DFT results

| Compound | Space group | Case | Theory | Remark | Result | measured |
|---|---|---|---|---|---|---|
| Sr2MnSi2O7 | P-421m, no. 113 | - | r2SCAN+U | - | mean phonon frequency (Sr) 127 cm-1; mean phonon frequency (Mn) 210 cm-1; mean phonon frequency (Si) 588 cm-1; mean phonon frequency (O) 468 cm-1 | - |
| Ru3(CO)6Cl6·8H2O | P-1, no. 2 | - | r2SCAN+rVV10 shifted to the HSE06 gap | - | theoretical onset above band gap 0.05 eV; onset of direct absorption at 10 per μm 5.39 eV; direct absorption at 589 nm 0.00 per μm; efficiency of an ideal solar cell 0.5 μm thick by direct absorption 8.1 % | - |
| Cu2CoGeSe4 | I-42m, no. 121 | - | r2SCAN | - | energy of formation -0.3 eV per atom | - |
| CaVSi4O11 | Pna21, no. 33 | - | r2SCAN+U | without LO-TO splitting | top optical phonon 1149 cm⁻¹ | - |
| Na3SbO | C2/m | - | r2SCAN+rVV10 | - | net moment 0.0 μB per atom | - |
| TiVPtZn | F-43m, no. 216 | - | r2SCAN | - | sizes of spin moments (with spin-orbit coupling, Ti) 0.27 μB; sizes of spin moments (with spin-orbit coupling, V) 2.28 μB; net spin moment (with spin-orbit coupling) 3.00 μB per formula unit | - |
| Mg3V2O8 | Cmce, no. 64 | substitutional Au on the vanadium site (Au_V), 1-in-4 replacement | PBEsol | doubtful: the moment doesn't fit the electron count, so bands are partly filled on this k-mesh | net spin moment of the cell 1.5 μB; largest spin moment on one atom 0.336 μB | - |
| KPuF6 | P-31c, no. 163 | - | r2SCAN | - | energy of formation -3.4 eV per atom | - |
| In7P6Sb | R3m | - | r2SCAN+D4 | - | energy of formation -0.3 eV per atom | - |
| AgNbO3 | R-3, no. 148 | - | HSE06 | - | theoretical least direct gap 3.97 eV; theoretical band gap with spin-orbit coupling 3.85 eV | AgNbO3 (Pbcm): band gap 2.8 eV (polycrystal, UV-vis absorption); AgNbO3 (phase not stated): band gap 2.9 eV |
| chalcopyrite MgGeAs2 | - | substitutional Ru on the Ge site (Ru_Ge), 1-in-8 replacement | LAK | - | theoretical widest gap near the Fermi level 0.794 eV; theoretical gap between filled and empty levels 0.794 eV | - |
| ScAlWO6 | P-31c | electrons | r2SCAN + spin-orbit coupling | - | Seebeck coefficient at 600 K (doping 1e+18 per cm³) -724 μV/K; Seebeck coefficient at 600 K (doping 1e+19 per cm³) -526 μV/K; Seebeck coefficient at 600 K (doping 1e+20 per cm³) -330 μV/K; Seebeck coefficient at 600 K (doping 1e+21 per cm³) -145 μV/K | - |
| R-3m AgInO2(11-20) on Fm-3m Li2O(111) | - | - | r2SCAN+rVV10 | - | work of separation 1.00 J/m²; shortest distance across 1.90 Å; interface dipole 1.58 eV | - |
| Zr5Sb3P(10-11) | P63/mcm, no. 193 | - | r2SCAN | - | surface energy 1.2 J/m² | - |
| TlMnIO6 | P312, no. 149 | - | r2SCAN | - | electron mass (in the ab plane) 1.8 m_e; electron mass (along c) 5.2 m_e | - |
| CaPtP | P213, no. 198 | - | r2SCAN | - | colour CIELAB (L*) 71; colour CIELAB (a*) 1; colour CIELAB (b*) -1; colour CIELAB (C*) 1 | - |
| Sc2InAl | Cmmm, no. 65 | - | r2SCAN | - | plasma frequency 3.78 eV; rms Fermi velocity 4.58 ×10⁵ m/s; resistivity times mean free path 17.7 ×10⁻¹⁶ Ω m²; lowest plasma frequency 3.72 eV; highest plasma frequency 3.82 eV; resistivity times mean free path along best axis 17.1 ×10⁻¹⁶ Ω m² | - |
| Zr3BiTe | P21/m, no. 11 | - | r2SCAN+rVV10 | - | bulk modulus 78 GPa | - |
| ZrNbRu | I4mm, no. 107 | - | HISS | - | lowest optical phonon at the zone centre (negative if imaginary) 170.1 cm⁻¹ | - |
| C12H32Se2Si4 | P-1, no. 2 | - | r2SCAN+rVV10 | - | volume 10 Å³ per atom | - |
| Ba3CaZn3 | Cmcm | - | r2SCAN | - | volume 37 Å³ per atom | - |
| Y4Te7 | P-42m, no. 111 | - | HSE06 | - | theoretical band gap 0.0 eV | - |
| BaEuIrZn6 | P3m1, no. 156 | - | PBEsol | - | volume 19 Å³ per atom | - |
| MoN | P63/mmc, no. 194 | - | rMS-RPBEl | - | volume 10 Å³ per atom | MoN (P63mc): volume 10.01 Å³/atom (diffraction) |
| SnF4 | I41/amd, no. 141 | - | r2SCAN | - | energy above hull 7 meV/atom; cohesive energy 3.97 eV/atom; density 5.48 g/cm³; formation energy with spin-orbit coupling -2.610 eV/atom | SnF4 (I4/mmm): cohesive energy 3.69 eV per atom (heats of formation), formation enthalpy -1188 kJ/mol (298.15 K); SnF4 (tetragonal, I4/mmm): density 4.78 g/cm³ (298 K) |
| BaPdZrSe3 | P21/m, no. 11 | - | r2SCAN+rVV10 | - | plasma frequency 0.54 eV; rms Fermi velocity 2.21 ×10⁵ m/s; resistivity times mean free path 404 ×10⁻¹⁶ Ω m²; lowest plasma frequency 0.33 eV; highest plasma frequency 0.73 eV; resistivity times mean free path along best axis 226 ×10⁻¹⁶ Ω m² | - |
| LuScTa2O8 | P2, no. 3 | - | MACE-MPA-0 (machine-learned potential) | - | bulk modulus 159 GPa | - |
| AuCr2HS4 | P-6m2, no. 187 | - | r2SCAN | - | distance to the next valence band of its spin 0.00 eV | - |
| AgAuGa2Se4 | I-4 | - | r2SCAN+rVV10 shifted to the HSE06 gap | - | refractive index at 589 nm (across c) 3.23; refractive index at 589 nm (along c) 3.05 | - |
| F-43m SiGe(110) on Fm-3m CaF2(110), fit 2 | - | - | r2SCAN+rVV10 with HSE06 band edges | - | valence offset (film less substrate) 5.97 eV; conduction offset (film less substrate) -2.51 eV | - |
| Ga2Al2As2O9 | Pbam, no. 55 | T = 300 K | r2SCAN | - | median speed (heat carriers) 3.5 km/s | - |
| Ta2Pt3Se8 | Pbam, no. 55 | - | r2SCAN shifted to the HSE06 gap | - | refractive index at 589 nm (along a) 3.68; refractive index at 589 nm (along b) 3.63; refractive index at 589 nm (along c) 3.53 | - |